Calculated properties

DFT-r2SCAN gives Li2Ca2Ge5O13 in P-1 a ΔH_f of -2.20 eV atom⁻¹.
r²SCAN+rVV10 gives P6_3/mmc Ti(10-10) deposited on Fm-3m TiN(100) a work of separation per unit area of 3.60 J m⁻², a minimum interfacial distance of 2.01 angstrom and a ΔΦ (film relative to the substrate) of 1.14 eV.
DFT-r2SCAN gives CsLiF2 in C2/c a Pugh's ductility index (B/G) of 2.76, a compressional wave velocity of 3.40 km/s, a shear wave velocity of 1.68 km/s, an average elastic wave velocity v_m of 1.88 km/s, a Debye characteristic temperature of 215 K and a minimal lattice thermal conductivity (k_min) of 0.55 W m⁻¹ K⁻¹.
DFT-HSE06 predicts that OsSiS in Pmn2_1 has a ΔH_f of -0.48 eV atom⁻¹.
DFT-r2SCAN predicts that La5Ru3Al2 in I213 has a mean linear CTE at 300 K of 12.0 ppm/K, an average linear thermal expansion coefficient between 300 and 1000 K of 12.3 ppm/K, an α_L (full QHA, 300 K) of 12.9 ppm/K, an average Gruneisen parameter at 300 K of 1.57, a thermal pressure coefficient at 300 K of 2.6 MPa/K and a ΔV_ZP/V_static of 0.29 % of volume.
DFT-r2SCAN predicts that Y3ScO6 in Cmc2_1 (temp. 600 K) has a phonon thermal conductivity (κ_ph) of 2.6 W m⁻¹ K⁻¹, an isotopically pure lattice thermal conductivity of 2.6 W m⁻¹ K⁻¹, a phonon thermal conductivity κ_ph in grains of size 100 nm of 2.2 W m⁻¹ K⁻¹, a lattice contribution to the thermal diffusivity of 0.89 mm²/s, a C_V per unit volume of 2.89 MJ/(m³ K) and an anharmonic linewidth/frequency (heat-capacity-weighted, %) of 4.9.
DFT-r2SCAN predicts that LaPaSi2O8 in I-4m2 has an energy above hull (E_hull) of 48 meV/atom, a cohesion energy of 6.99 eV atom⁻¹, a mass density of 5.85 g/cc and a formation energy with SOC of -3.464 eV atom⁻¹.
DFT-HSE06 gives Cu2Ge in P-62m (remark: doubtful: it includes the strain energy of another functional's geometry) a ΔH_f of 0.15 eV atom⁻¹.
DFT-r2SCAN predicts that CuZn3GaS5 in P1 has a lattice thermal conductivity along the most conductive direction at 300 K (BTE, r2SCAN) of 16.74 W m⁻¹ K⁻¹.
r²SCAN with HSE06 band edges gives an iron-on-hafnium substitution in HfZrO4 in Cmmm an E_c − ε(+/0) of 4.25 eV, an E_c − ε(0/-) of 4.10 eV, an ε(-/2-) − E_v of 3.35 eV and an E_c − ε(-/2-) of 1.95 eV.
DFT-r2SCAN gives Ag3Al4 in I4mm a ΔH_f of -0.01 eV atom⁻¹.
DFT-r2SCAN gives Ag7Zn in Fm-3m a V/N of 16.9 Å³/atom.
DFT-HSE06 gives TlCuHfS3 in P21/m a calculated minimum direct band gap of 1.57 eV.
OFR2 gives HoCo3B2 in P6/mmm (uniaxially strained by +3% along [11-20]) a maximum site-projected spin moment of 3.759 μ_B. In the lab, unstrained HoCo3B2 (phase not stated) shows an ordered moment of 5.08 μB (for Ho, 4.5 K, neutron diffraction).
DFT-r2SCAN predicts that Ca3NiCu2Al6 in R-3m has a real permittivity ε′ at 633 nm of -10 and an Im(ε) at 633 nm of 17.
r²SCAN with HSE06's shift predicts that glassy Al18.2Si9.6Hf3.9Ta3.9O64.3 (remark: a learned potential made the glass) has a calculated Tauc gap of 5.411 eV and a refractive index at a wavelength of 633 nm of 1.717.
DFT-r2SCAN gives Ba7Sr8YO2(O2)15 in P1 (remark: the magnetic order is undecided) a maximum local magnetic moment of 0.48 μ_B, a μ_0M_s of 0.02 T and an energy of the lowest non-ferromagnetic order relative to the ferromagnetic state of 0.0 meV per magnetic atom.
DFT-r2SCAN predicts that Y3IrIn in Fmmm has a density of states at the Fermi level with spin-orbit coupling of 0.71 per eV per atom.
DFT-r2SCAN gives K3Gd(BH4)6 in P2_1/c a width of the fully spin-polarized energy window below the VBM of 0.10 eV and an opposite-spin conduction band edge above the CBM of 1.05 eV.
r²SCAN+U predicts that Li2Mo(PO4)2 in Cc has an energy above hull (E_hull) of 24 meV/atom and a mass density of 2.97 g/cc.
DFT-r2SCAN predicts that BaPdCuAl5 in Imm2 has a V/N of 19.3 Å³/atom.
DFT-r2SCAN gives Y6As5Se in C2/m an interband imaginary permittivity ε″ at 0.5 eV of 0.38, an interband imaginary permittivity ε″ at 0.75 eV of 0.13, an interband imaginary permittivity ε″ at 1 eV of 0.07, an interband imaginary permittivity ε″ at 1.25 eV of 0.04, an interband imaginary permittivity ε″ at 1.5 eV of 0.60 and an interband imaginary permittivity ε″ at 2 eV of 6.8.
r²SCAN+U+rVV10 predicts that MnBr4 in C2/c has a G-modulus of 6 GPa and an elastic modulus of 17 GPa.
rev-vdW-DF2 predicts that Ir substituting for Al in NiAs-type AlP in P63/mmc (1 in 24) has a DOS within ~0.4 eV of E_F of 0.164 states/eV per atom.
DFT-r2SCAN predicts that Zr2Be2Cd in Cmmm has an absolute value of eQV_zz/h at the beryllium nucleus of 0.236 MHz, a highest Be NQR frequency of 0.118 MHz, a principal EFG component V_zz at the Cd site of -10.6 ×10²¹ V/m² and a η of the EFG at Cd of 0.92.
WC predicts that Zr2TaC2 in C2/c (remark: doubtful: it includes the strain energy of another functional's geometry) has a ΔH_f of -0.82 eV atom⁻¹.
r²SCAN+D3(BJ) gives a neutral H interstitial in MoSi in P4/nmm (32-atom cell, Mo-rich) an energy of formation of 0.41 eV.
DFT-r2SCAN gives YMnS3 in Pnma a principal EFG component V_zz at the Y site of -5.08 ×10²¹ V/m², a η of the EFG at Y of 0.13, a principal EFG component V_zz at the Mn site of 2.02 ×10²¹ V/m², a η of the EFG at Mn of 0.27, an absolute value of eQV_zz/h at the manganese nucleus of 16.1 MHz and a highest Mn NQR frequency of 4.76 MHz.
DFT-r2SCAN gives La2TaVN5 in P21 a La 5d orbital occupancy per atom of 1.4, a band center ε_5d − E_F of occupied La states of -4.16 eV, a La 4f orbital occupancy per atom of 0.2, a band center ε_4f − E_F of occupied La states of -3.28 eV, a Ta 5d orbital occupancy per atom of 2.7 and a band center ε_5d − E_F of occupied Ta states of -4.71 eV.
HSEsol gives Si2CP4 in Aea2 a calculated direct gap E_g,dir of 1.194 eV.
MS0 predicts that B2 TiAu in Pm-3m (at 5 GPa) has a V/N of 16.5 Å³/atom. In the lab, TiAu (Pm-3m) at ambient pressure shows a volume of 17.23 Å³/atom (diffraction).
HSE06 + SOC predicts that p-type conduction in InTa3O9 in P2_1/m has a Seebeck coefficient S at T = 300 K and doping concentration 1e+18 cm⁻³ of 693 uV/K, a Seebeck coefficient S at T = 300 K and doping concentration 1e+19 cm⁻³ of 496 uV/K, a Seebeck coefficient S at T = 300 K and doping concentration 1e+20 cm⁻³ of 308 uV/K and a Seebeck coefficient S at T = 300 K and doping concentration 1e+21 cm⁻³ of 149 uV/K.